We ran r2SCAN on SrAg(CO3)2 (C2/c) and found that its mean net atomic charge of Ag from Bader analysis is 1.02 e, its mean net atomic charge of Sr from Bader analysis is 1.70 e, its mean net atomic charge of C from Bader analysis is 2.38 e and its mean net atomic charge of O from Bader analysis is -1.25 e.
We ran PET-OMat-S (machine-learned potential) on Mg₇S₅SeTe (R3m) and found that its ΔE_f is -1.29 eV atom⁻¹.
We ran r2SCAN on RbDy(CO3)2 (C2/c) (remark: 4f levels left out) and found that its E above hull is 0.0 meV/atom and its ρ is 4.54 g/cc.
When mitrofanovite Pt₃Te₄ (absolute temperature 600 K) is calculated with r2SCAN+rVV10, the median MFP of heat-carrying phonons is 25 nm, the median heat-carrier speed is 1.7 km/s and the κ-weighted median phonon relaxation time is 12 ps.
When TaWZn4 (F-43m) is calculated with r2SCAN, the CIELAB lightness L* is 75, the a* value is 0.00, the CIE 1976 b* coordinate is 0.00 and the chroma (C*_ab) is 0.00.
When MoSe₂Te₂Ti (P3m1) (+0.8% isotropic strain within the (0001) plane) is calculated with r2SCAN+rVV10, the out-of-plane strain ε_⊥ for the (0001) orientation is -0.421 %.
When NiSbZr (P-6m2) is calculated with r2SCAN, the Sb 5p PDOS per atom integrated over occupied states is 3.7 and the occupied Sb 5p band center relative to the Fermi level is -4.08 eV.
When AgAlMg₂Te₄ (I-42m) (-0.5% isotropic strain within the (100) plane) is calculated with HSE06, the CBM effective mass is 0.17 mₑ.
When NaCuS2 (Pnnm) is calculated with r2SCAN, the effective mass of holes in the b direction is 2.0 mₑ, the hole effective mass along the c axis is 2.6 mₑ and the m*_h,a is 2.7 mₑ.
We ran r2SCAN on Cu₂Ni₂Ti (Immm) and found that its resistivity × MFP, worst axis is 12.2 ×10⁻¹⁶ Ω m².
We ran HSE06+SOC on ZnO/Cd0.1875Zn0.8125O on ZnO(0001) (remark: this method failed a lab check: barrier for holes) and found that its barrier height for holes going from the first layer to the second layer is -0.0956 eV.
When Al₂GaP₂Sb (I-4m2) (at a pressure of 1 GPa) is calculated with HSE12, the calculated bandgap energy is 1.81 eV.
We ran r2SCAN+U+rVV10 on RbTiI3 (C2/m) and found that its calculated direct gap E_g^dir is 1.99 eV and its calculated E_g (with SOC) is 1.94 eV.
When monoclinic 6H-perovskite Ba₃CaIr₂O₉ is calculated with r2SCAN, the N(E_F) with SOC is 0.52 per eV per atom.
We ran r2SCAN+rVV10 on Rb5AsS4Cl2 (Amm2) and found that its effective mass of holes in the b direction is 1.9 mₑ and its hole effective mass along the c axis is 3.3 mₑ.
We ran r2SCAN on the (311) surface of Cl₄SSm₂ (C2/c) (outermost layer 2 Cl, subsurface SCl) and found that its surface formation energy is 0.38 J m⁻².
We ran r2SCAN on Co6Al5Ge (Cmmm) and found that its mean Co Bader volume is 16.5 Å^3, its mean Al Bader volume is 5.0 Å^3 and its mean Ge Bader volume is 13.3 Å^3.
When Nᵢ in beta-copper thiocyanate (P6₃mc) (chemical potentials set by the host's decomposition products) is calculated with r2SCAN with HSE06 band edges, the formation energy in the -3 charge state with the Fermi level at the valence band maximum is 8.62 eV.
When Ir₃Ni₂Y (P6/mmm) is calculated with r2SCAN, the optical dielectric constant (real part, 633 nm) is -12 and the imaginary dielectric function ε_2(633 nm) is 30.
We ran r2SCAN+U on Fe₂MgO₆Pd (R3) (absolute temperature 600 K) and found that its ω at 50% κ_ph accumulation (100 nm grains) is 104 cm^-1 and its ω at 90% κ_ph accumulation (100 nm grains) is 212 cm^-1.
When Fr2PdBr5 (P4/mmm) is calculated with r2SCAN+rVV10, the E above hull is 0.0 meV/atom and the ρ is 5.22 g/cc.
When BrClIPu (Imm2) is calculated with r2SCAN+rVV10, the nearest-neighbour Pu–Cl distance is 2.73 Å, the nearest-neighbour Pu–Br distance is 2.87 Å and the nearest-neighbour Pu–I distance is 3.10 Å.
When BaAu2Sn (R-3m) is calculated with r2SCAN, the unscreened Drude plasma energy is 5.21 eV, the lowest principal unscreened plasma frequency is 1.57 eV, the lowest plasmon frequency is 8.63 eV, the localized surface plasmon resonance quality factor −ε_1/ε_2 at 633 nm is 0.72 and the solar absorptance at zero transmittance is 39 %.
When C₇H₁₃EuN₂O₁₂ (P-1) is calculated with r2SCAN+rVV10, the mean N Bader volume is 13.1 Å^3, the mean H Bader volume is 2.2 Å^3, the mean Eu Bader volume is 14.2 Å^3, the mean C Bader volume is 6.8 Å^3 and the mean O Bader volume is 16.5 Å^3.
When amorphous Si84Ca9B7 oxide is calculated with r2SCAN+rVV10 (remark: a learned potential made the glass), the mass density is 2.33 g/cc.
We ran AM05 on C49 hafnium disilicide (Cmcm) and found that its cell volume per atom is 15.8 Å^3/atom. When it is measured, the volume is 16.23 Å³/atom (diffraction).
When BiCl₆Er (C2) is calculated with HSE06 (remark: 4f levels left out), the calculated bandgap energy is 5.05 eV.
We ran r2SCAN with hybrid band edges on the Si/Al₂Si₂O₇ interface (remark: a learned potential made the glass; this method failed its lab check) and found that its conduction band offset (barrier for electrons) is 2.239 eV and its valence band offset (barrier for holes) is 5.199 eV.
We ran OFR2 on Pb_Al in Al₂BeN₄Si (I-42m) (1-in-16 replacement) and found that its net magnetic moment of the simulation cell (spin only) is 0.999 μB and its max. atomic spin moment m_s is 0.153 μB.
When L12 CrNi3 (Pm-3m) is calculated with r2SCAN, the magnetic moment per atom is 0.56 Bohr magnetons per atom.
We ran CCSD(T) embedded in RPA+ on Cu hopping between interstitial positions in bixbyite indium sesquioxide (singly positive) (remark: this method missed its lab check) and found that its energy barrier for migration in three dimensions is 0.30 eV.
We ran HSE06 on the As_N–Ca_Ga pair in gallium(III) nitride (remark: As_N–Ca_Ga can rearrange into a lower defect) and found that its trap level E_t − E_v (-/0) is 1.29 eV and its trap depth E_c − E_t (-/0) is 1.91 eV.